Simulation summary

CsNaMg2As2 in P4mm by DFT (PBEsol) => computed band gap Eg 0.76 eV
Mg10In2O13 in P-1, no spin by r2SCAN meta-GGA => computed band gap Eg 4.17 eV
MnCoBi3 in Cmmm, on the lattice of MnRhBi3 by PBEsol+DMFT => computed band gap Eg 0.00 eV
zincblende cadmium(II) sulfide by DD-r²SCANH => computed band gap Eg 2.43 eV; vs expt.: band gap 2.4 eV (zincblende, 300 K, direct)
In(OH)3 (indium(III) hydroxide) in R-3, on the r2SCAN structure by G0W0@r²SCAN => computed band gap Eg 5.64 eV; vs expt.: In(OH)3 (cubic, Im-3): band gap 4.99 eV (powder, UV-vis diffuse reflectance)
Na4TeO5 in I4 by TPSSh => computed band gap Eg 3.00 eV
Cu2SiTe3 in Cc by r2SCAN meta-GGA => computed band gap Eg 0.41 eV
NbMoS3 in P2_1/m by HSE06 hybrid DFT => computed band gap Eg 0.00 eV